Simulation summary

gold indium tin antimonide (Au7In2SnSb2) in C2/m by r²SCAN => width of the hyperbolic frequency range 0.00 eV, mean interband ε″ (800–2500 nm) 53
κ-Hf9Mo4S by r²SCAN => Hf–S nearest-neighbor distance 2.66 angstrom, dNN(Mo–Mo) 2.69 angstrom, Hf–Mo nearest-neighbor distance 2.86 angstrom
Ba3ZnNb2O9 (barium zinc niobium oxide) in P-3m1 by r²SCAN => electron effective mass m* 1.20 m₀
lanthanum titanium antimonide (La3TiSb5) in P63/mcm by r2SCAN+rVV10 => slope of ω(P) for the highest-energy phonon 5.1 cm-1/GPa, Grüneisen parameter of the highest-frequency mode 1.47, smallest Gruneisen parameter of phonon modes at 50 cm-1 and above 0.6, bulk modulus of elasticity 65 GPa
lutetium aluminum silicide (LuAlSi) in I41md, keeping the YAlSi lattice by HSE => calculated energy band gap 0.00 eV
glassy 30SiO2·11ZrO2·59TeO2 by r2SCAN with HSE06's shift (remark: a learned potential made the glass) => calculated Tauc optical gap 3.877 eV, refractive index n at λ = 633 nm 1.975
C30H36B2O4 in P-1 by r2SCAN+rVV10 shifted to the HSE06 gap => threshold energy for direct absorption of 1 per micrometer 4.03 eV, calculated absorption edge offset above Eg 0.10 eV, threshold energy for direct absorption of 10 per micrometer 4.03 eV, α_dir(589 nm) 0.00 per μm, maximum theoretical PV efficiency for a 0.5-micrometer-thick absorber (direct absorption only) 0.0 %
alpha-NdIr2Si2 by r²SCAN => electronic density of states at the Fermi level N(EF) 0.39 per eV per atom
2H-carborundum in P63mc, B_{C} by the study of a defect in HSE06 (with r2SCAN+rVV10's lattice and size correction) => HSE06 donor ionization energy 2.88 eV, HSE06 defect acceptor level above the VBM 0.62 eV, min(ET − EV, EC − ET) for the deepest defect level in HSE06 0.62 eV
BiFe7(PO4)8 in P1 by r2SCAN+U => E_f -2.15 eV/atom
Tl4CdPu3O12 in Im-3m by r²SCAN => E_f -1.99 eV/atom
LaAuO3 in P21/m by GGA-PBEsol => atomic volume 15.4 Å³ per atom [observed: LaAuO3 (Pbcm): volume 15.02 Å³/atom (diffraction)]
BaAt2 in P-62m by r2SCAN+rVV10 => E_above_hull 0.0 meV atom⁻¹, volumetric mass density 6.89 g/cm³, formation energy with SOC -1.677 eV/atom
rhombohedral indium(II) selenide, -1% [1-100] uniaxial strain by GW (G0W0@HSE06) => calculated Eg (direct) 1.655 eV [observed: unstrained InSe (rhombohedral, R3m): smallest direct gap 1.35 eV]
Zr3SSeTe4 in P3m1, -1% biaxial strain in the (0001) plane by rVV10 => minimum optical phonon frequency ω_min at the Γ point (imaginary modes negative) 19.10 cm-1
Rb-Cd-Sn compound Rb3CdSn4 in Pmmn by r²SCAN => density of states at the Fermi level with spin-orbit coupling 0.30 per eV per atom
indium zirconium iodide (In2ZrI6) in R-3 by r2SCAN+rVV10 => monolayer electron affinity χ 4.14 eV, overall nucleus-to-nucleus thickness of the 2D sheet 3.33 angstrom, layer strain upon isolation from the bulk -0.3 %, bulk interlayer spacing 6.43 angstrom, closest atomic contact between neighboring layers 4.03 angstrom
strontium tin fluoride (Sr3SnF2) in Cmcm, at a pressure of 1 GPa by r²SCAN => atomic volume 27.0 Å³ per atom
ordered ferroelectric Hf0.5Zr0.5O2, hydrogen diffusing interstitially, singly positive by HSE => ΔEm for migration in the (0 1 0) plane 0.84 eV
magnesium nickel silicide (MgNi6Si4) in R-3m by r²SCAN => bulk modulus 183 GPa
VTiCN in R3m, at a pressure of 5 GPa by GGA-PBEsol => minimum optical phonon frequency ω_min at the Γ point (imaginary modes negative) 207.5 cm-1
VSn2 contact on SiGe(001) by r²SCAN => specific interfacial energy 0.83 J m⁻²
silver copper indium selenide (AgCuIn2Se4) in I-42m by GGA-PBEsol => C44 25.80 GPa, Poisson's ratio (Hill) 0.360, vL (polycrystal) 3.784 km/s, transverse wave speed cT in a polycrystalline solid 1.771 km/s, elastic Debye temperature θD 201.5 K
C15H8ClNO2 in P-1 by r2SCAN+rVV10 => E_f -0.11 eV/atom
CdZnSi2As4 in I-4 by r²SCAN => volumetric mass density 4.89 g/cm³, energy relative to the most stable decomposition products 11 meV atom⁻¹, cohesive energy of the solid 3.14 eV/atom
vanadium hafnium sulfide (VHfS4) in I-4, moments aligned ferromagnetically by PBEsol+SOC => maximum local spin moment 0.868 μB, magnitude of the largest atomic orbital magnetic moment 0.037 μB
ordered Ba1.5Sr0.5YSbO6 in R3 by r²SCAN (remark: signs depend on the cell's orientation) => d33 (SHG) 0.14 pm/V, d11 (SHG) -0.09 pm/V, d31 (SHG) -0.09 pm/V, d22 (SHG) -0.07 pm/V
Cs2Sb3O(PO4)3 in P-1 by r²SCAN => cesium phonon band centre 59 cm-1, antimony phonon band centre 152 cm-1, phosphorus phonon band centre 627 cm-1, oxygen phonon band centre 479 cm-1
ordered Ga0.5Al0.5P0.5Sb0.5 in Pmc21 by HSE => atomic volume 24.5 Å³ per atom
thallium vanadium fluoride (Tl3VF6) in R-3m by r2SCAN+U and HSE06 => centre of the most intense infrared absorption band 473 cm-1, maximum IR mode intensity 1649 km/mol, sum of infrared (IR) band intensities 3092 km/mol, wavenumber of the highest-lying longitudinal polar phonon 552 cm-1
Mg5RhCu4 in P4/mmm by r²SCAN => interband part of Im ε(ω) at a photon energy of 3 eV 5.6, interband part of Im ε(ω) at a photon energy of 5 eV 3.5
glassy Ge46Se19S35 by r2SCAN+rVV10 (remark: a learned potential made the glass) => gravimetric density 3.901 g/cm³, elastic modulus (E) 30.617 GPa, mean number of nearest neighbours 2.897, mean bond length 2.370 angstrom, formation energy E_f -0.180 eV/atom